PBE+D3(BJ) gives a sheet of W2MoS6 (space group Cm) (3 layers) a cleavage energy of 0.57 J/m2. r2SCAN meta-GGA predicts that Ca3EuH8 (space group Cmmm) has a density of 2.84 g/cm³, an energy above competing phases of 36 meV/atom, a cohesive energy of 2.90 eV/atom and a states at Fermi level of 0.26 per eV per atom. r2SCAN meta-GGA gives NbIn8S (space group P-3m1) a net moment of 0.00 μB/atom. DFT (PBEsol) predicts that ZrSiC2 (space group R3m) (at 5 GPa) has a theoretical smallest direct gap of 0.958 eV. r2SCAN meta-GGA gives B2MoTi4 (space group Cmmm) an energy of formation of -0.50 eV/atom. PET-OMAD-S+D3(BJ) (machine-learned potential) predicts that C (space group Fd-3m) (+2% biaxial strain in the (001) plane) has a volume of 5.8 Å³/atom. Measurements on unstrained C (Fd-3m) find a volume of 5.67 Å³/atom (303 K, diffraction). DFT (PBEsol) predicts that Al3As2P (space group P3m1) has a bulk modulus of 77 GPa. r2SCAN meta-GGA gives Cd17La2 (space group R-3m) a net moment of 0.00 μB/atom. r2SCANh gives BeF5Fe (space group Cmc21) a band gap by r2SCANh of 4.86 eV and an excess of the least direct gap over the band gap by r2SCANh of 0.00 eV. r2SCAN+U fit to orders, mean field gives F6MoW (space group P4/mmm) (transition: Néel) a mean-field Néel temperature by the fit to orders of 409 K. r2SCAN meta-GGA predicts that BFe2O4 (space group Pnma) has a density of 4.77 g/cm³, an energy above competing phases of 23 meV/atom, a cohesive energy of 5.76 eV/atom and a states at Fermi level of 0.59 per eV per atom. r2SCAN meta-GGA gives AlO6SrTc (space group P312) a density of 4.39 g/cm³, an energy above competing phases of 131 meV/atom and a cohesive energy of 5.55 eV/atom. r2SCAN, from the optical spectrum gives Mo2IrB2 (space group P4/mbm) a plasma energy of the free electrons of 3.72 eV. r2SCAN+U predicts that Cs2RbCeI6 (space group I4/m) (remark: the magnetic order is undecided) has a net moment of 0.10 μB/atom. r2SCAN+rVV10 predicts that MgSi2B12 (space group Pnma) has a volume of 9.4 Å³/atom. As measured, it has a volume of 9.35 Å³/atom (diffraction). PET-OMAD-S (machine-learned potential) predicts that C2NbTi (space group P4/mmm) has a volume of 10.5 Å³/atom. r2SCAN meta-GGA predicts that Ag6Ba2Cs (space group P6/mmm) has a net moment of 0.00 μB/atom. HSE06 hybrid DFT predicts that AlN2Sc (space group P3m1) ((0001) plane strained biaxially by -4.5%) has a theoretical smallest direct gap of 4.149 eV. r2SCAN+U predicts that CoLa2MnO6 (space group R-3) has an energy of formation of -2.84 eV/atom. r2SCAN+rVV10 gives Cd2KNaP2 (space group Pmma) an energy of formation of -0.41 eV/atom. r2SCAN meta-GGA gives AgF6GaTl2 (space group I4/m) a net moment of 0.00 μB/atom. HSE06 hybrid DFT predicts that AuCsNa2Te2 (space group I4/mmm) has a theoretical least direct gap of 3.05 eV. DFT (PBEsol) gives CsCl-type AuZn a density of 14.29 g/cm³, a mean distance to the nearest neighbour of 2.706 Å, a lattice constant a of 3.124 Å and a mean distance from the Au site to its 8 nearest neighbours of 2.706 Å. In experiments on it, a = 3.152 Å (CsCl type (B2)). r2SCAN+rVV10 gives Li3S3Sb (space group R3m) an energy of formation of -1.06 eV/atom. DFT (PBEsol) gives AlH3 (space group R-3c) ((10-10) plane strained biaxially by +2%) (remark: doubtful) a volume of 8.2 Å³/atom. As measured, unstrained AlH3 (Pnnm) has a volume of 9.52 Å³/atom (293 K, diffraction). MACE-MPA-0 (machine-learned potential) predicts that orthorhombic B2Os (space group Pmmn) has a volume of 9.0 Å³/atom. When B2Os (Pmmn) is measured, the volume is 9.14 Å³/atom (diffraction). r2SCAN+rVV10 predicts that antifluorite Cl6K2Pd has a hole mass in the heaviest direction of 1.73 mₑ, a holes' distance to the next band at their edge of 0.00 eV, an electrons' least distance to the next band, among the states near their edge of 0.91 eV, a holes' least distance to the next band, among the states near their edge of 0.00 eV, a greatest mass of either carrier in any direction of 1.73 mₑ and a greater of the two carriers' density-of-states masses of 6.96 mₑ. PET-OMAD-S (machine-learned potential) predicts that zinc-blende SeZn (space group F-43m) has an energy of formation of -0.67 eV/atom. When SeZn (F-43m) is measured, the formation enthalpy is -163 kJ/mol (stilleite). r2SCAN+rVV10 gives WSi2As2P2 (space group R3m) a net moment of 0.00 μB/atom. PET-OMAD-S (machine-learned potential) predicts that NaCl-type CHf (P = 12 GPa) (remark: without LO-TO splitting) has a top optical phonon of 436 cm-1. r2SCAN+rVV10 predicts that Br3LiMg3S2 (space group P3m1) has a theoretical excess of a free layer's least direct gap over its band gap of 0.61 eV, a depth of a free layer's highest filled level below the vacuum's of 6.46 eV, a step in the vacuum level across a free layer of 2.74 eV, a theoretical excess of a free layer's band gap over the crystal's of -0.89 eV and a net moment of a free layer of 0 μB per nm². DFT (PBE) gives Ni4OsReTa4 (space group P4mm) a volume of 14.5 Å³/atom.